Calculations on AgAlTe₂(101) covered by LaP(100) with r²SCAN+rVV10 yield a work of separation of 0.71 J/m², a shortest distance across of 2.41 Å and an interface dipole of -0.90 eV.
Calculations on F-43m GaAs(110) on F-43m AlP(110) with r²SCAN+rVV10 with HSE06 band edges yield a valence offset (film less substrate) of 1.20 eV and a conduction offset (film less substrate) of 0.24 eV.
Calculations on ScRh on 3C-SiC(110) with r²SCAN yield an interface energy of 1.38 J/m².
Calculations on C₂H₁₀N₂O₈P₂Zn₂ (C2/c) with r²SCAN+rVV10 yield a gap slope with pressure of 61.0 meV/GPa, a calculated gap slope with log volume of -2.16 eV, a calculated least direct gap slope with log volume of -2.16 eV and a hydrostatic bulk modulus of 35.4 GPa.
With HSE, we obtain for RhRuO₄ (Cmmm) a sizes of the largest moments within atomic spheres (Ru) of 0.54 μB.
With r²SCAN, we obtain for TiVC (P3m1) a states at the Fermi level per eV per atom of its element (Ti 3d) of 0.79, a states at the Fermi level per eV per atom of its element (V 3d) of 0.86 and a states at the Fermi level per eV per atom of its element (C 2p) of 0.067.
With HSE, we obtain for LiAuF₂ (R3̄m) a calculated least direct gap of 3.54 eV, a calculated band gap with spin-orbit coupling of 2.07 eV and a calculated least direct gap with spin-orbit coupling of 3.19 eV.
With r²SCAN, we obtain for ZrPt₅Al (P4/mmm) a shear modulus of 92.9 GPa, a Young's modulus of 243 GPa, a Poisson ratio of 0.31, a density of 16 g/cm³, a hydrostatic bulk modulus of 211 GPa and a universal anisotropy index of 0.23.
With PET-OMat-S (machine-learned potential), we obtain for CoPtGeSi (Pmc2₁) a shear modulus (Hill average) of 75.40 GPa, a Young's modulus (Hill average) of 196.7 GPa, a Poisson's ratio (Hill average) of 0.304, a longitudinal speed of sound in a polycrystal of 5.078 km/s, a transverse speed of sound in a polycrystal of 2.694 km/s and an elastic Debye temperature of 370.4 K.
With r²SCAN with spin–orbit coupling, we obtain for rubidium hexafluoroiridate(V) (RbIrF₆) (R3̄m) (remark: may be wrong, to judge by measurements) a magnetic anisotropy constant of -45.9 MJ/m³ and a magnetic anisotropy energy of -37 meV per magnetic atom.
Calculations on Cs₅Au₂ (C2/c) with r²SCAN yield a states at Fermi level with spin-orbit coupling of 0.67 per eV per atom.
With r²SCAN, we obtain for Rh₂AgB (R3m) an interband ε2 (0.5 eV) of 53, an interband ε2 (0.75 eV) of 38, an interband ε2 (1 eV) of 29, an interband ε2 (1.25 eV) of 23, an interband ε2 (1.5 eV) of 18 and an interband ε2 (2 eV) of 13.
Calculations on Ca₂Au₇Al₃ (P2/m) with r²SCAN yield a plasma frequency of 5.52 eV, a rms Fermi velocity of 7.91 ×10⁵ m/s, a resistivity times mean free path of 13.8 ×10⁻¹⁶ Ω m², a lowest plasma frequency of 4.76 eV, a highest plasma frequency of 6.36 eV and a resistivity times mean free path along best axis of 11.2 ×10⁻¹⁶ Ω m².
Calculations on Sr₂Cu(AsO₄)₂ (C2/m) with r²SCAN+U yield a net magnetic moment of 0.00 μB per atom.
With HSE, we obtain for a tungsten substitutional on germanium (WGe) in non-crystalline Ge–O (33.3 at.% Ge and 66.7 at.% O) (avg. over sites) (remark: this method failed its lab check; a learned potential made the glass) an effective correlation energy U (charge +1) of 0.45 eV and an effective correlation energy U (charge 0) of 1.55 eV.
With r²SCAN, we obtain for TaCrNi₆ (Pmm2) an elastic constant (C11) of 392 GPa, an elastic constant (C12) of 131 GPa, an elastic constant (C13) of 140 GPa, an elastic constant (C22) of 361 GPa, an elastic constant (C23) of 156 GPa and an elastic constant (C33) of 357 GPa.
With PBEsol+DMFT, we obtain for Nb₂In (I4/mmm) a largest lasting moment of a d shell in the paramagnet of 0.131 μB, a largest instantaneous moment of a d shell of 1.754 μB and a mass enhancement of the quasiparticles of 1.135.
Calculations on VCr₂Ga (Ama2) with r²SCAN yield a field gradient Vzz (V) of -1.86 ×10²¹ V/m², a field gradient's asymmetry (V) of 0.20, a quadrupole coupling size (V) of 2.34 MHz, a highest NQR line (V) of 0.500 MHz, a field gradient Vzz (Ga) of 2.06 ×10²¹ V/m² and a field gradient's asymmetry (Ga) of 0.33.
With r²SCAN, we obtain for Zr5Ni2Al (I4/mmm) a quadrupole coupling size (Al) of 0.638 MHz and a highest NQR line (Al) of 0.191 MHz.
Calculations on K₂SeS₂O₆ (P2₁/c) with r²SCAN yield a mean Bader charge (K) of 0.90 e, a mean Bader charge (Se) of 0.01 e, a mean Bader charge (S) of 3.27 e and a mean Bader charge (O) of -1.39 e.
With r²SCAN with HSE06 band edges, we obtain for Si on B's site in Mg3(BO3)F3 (P63/m) a unpaired electrons (charge +1) of 0.00, a unpaired electrons (charge 0) of 1 and a unpaired electrons (charge -1) of 0.00.
With r²SCAN+U, we obtain for NiTiTaO₆ (P4₂nm) a distance to the next valence band of its spin of 0.12 eV.
With HSE, we obtain for zircon-type lutetium vanadate a calculated band gap of 4.49 eV. Measurements on it find a band gap of 3.76 eV (optical absorption).
Calculations on Tl₂AgF₇ (Cmmm) with r²SCAN yield a calculated band gap of 1.39 eV.
With r²SCAN, we obtain for a Co₂₁Ge₂B₆(110) slab (Fm3̄m) a surface energy of 2.47 J/m².
With HSE, we obtain for CdHg₄S₂Se₃ (Imm2) a volume of 27.9 Å³ per atom.
With r²SCAN+U, we obtain for Mg₄MnO₅ (C2/m) a shear modulus of 116 GPa, a Young's modulus of 282 GPa, a Poisson ratio of 0.21, a density of 3.99 g/cm³, a hydrostatic bulk modulus of 165 GPa and a universal anisotropy index of 0.17.
Calculations on LiSr2AgP2 (Pmmn) with evGW0@r²SCAN yield a calculated band gap of 1.36 eV.
Calculations on C₁₆H₁₂I₂N₄O₂ (P1̄) with r²SCAN+rVV10 yield an energy above hull of 344 meV/atom, a cohesive energy of 4.99 eV/atom, a density of 2.19 g/cm³ and a formation energy with spin-orbit coupling of -0.013 eV/atom.
Calculations on Y₂RhIrAl (Imm2) with r²SCAN yield a resistivity times mean free path along worst axis of 33.2 ×10⁻¹⁶ Ω m².
With HSE, we obtain for α-divanadium pentoxide (Pmmn) (under biaxial strain of +3% in the (100) plane) a calculated band gap of 3.58 eV. As measured, unstrained V2O5 (Pmmn) has a band gap of 2.34 eV.
With r²SCAN+rVV10, we obtain for BiSc₄Te₃ (I4/mmm) an electrons per atom (filled shells, Te 5s) of 1.7, a band centre from the Fermi level (filled shells, Te 5s) of -12.92 eV, an electrons per atom (filled shells, Te 5p) of 4.7 and a band centre from the Fermi level (filled shells, Te 5p) of -4.63 eV.